According to r²SCAN+U, NaFeO₂ (P6₃/mmc) has a net magnetic moment μ of 0.00 μB/atom. In the lab, NaFeO2 (R-3m) shows a saturation moment per atom of 1.25 μB (in a saturating field, pulsed-field magnetization to 25 T).
According to r2SCAN, BaInAlF₆ (P3m1) (at T = 300 K) has a median mean free path of heat-carrying phonons of 1.4 nm, a median speed of heat-carrying phonons of 1.6 km s⁻¹ and a median relaxation time of heat-carrying phonons of 1.1 ps.
According to r²SCAN+U, BaSrMnO₄ (I4mm) (at T = 300 K) has a median mean free path of heat-carrying phonons of 40 nm, a median speed of heat-carrying phonons of 3.0 km s⁻¹ and a median relaxation time of heat-carrying phonons of 10 ps.
At the r²SCAN+rVV10 level, La₅SnBi₄ (I4/m) shows a plasma frequency ωp of 2.44 eV, a square root of the mean-square Fermi velocity of 4.02 ×10⁵ m/s, a resistivity–mean free path product (ρλ) of 36.4 ×10⁻¹⁶ Ω m², a lowest Drude plasma frequency of 2.19 eV, a Drude plasma energy (maximum over directions) of 2.86 eV and a resistivity–mean free path product along the best axis of 25.6 ×10⁻¹⁶ Ω m².
At the r²SCAN+rVV10 level, Rb₃TlCe₃S₈ (R3̄m) shows a magnetization of 0.048 T and a spin polarisation at the Fermi level of 95 %.
At the r²SCAN+rVV10 with HSE06 band edges level, Zr on the Y site (Zr_Y) in Y₂Te₃ (R3̄m) (under the most favorable growth conditions for the defect) (remark: further charges may be stable) shows a formation energy (EF = Eg/2) of 0.52 eV.
At the r²SCAN+rVV10 level, Ag₄GeTe₄ (Cmcm) shows a DOS(EF) (with SOC) of 0.05 per eV per atom.
According to r²SCAN+rVV10 with HSE06 band edges, cubic Pd₃Sn(110) on a cubic Cu₃NbS₄(110) substrate, coincidence cell 2 (remark: this method failed a lab check: a barrier's change between two metals on one substrate) has a Schottky barrier height for electrons of 0.824 eV and a Schottky barrier height for holes of 1.75 eV.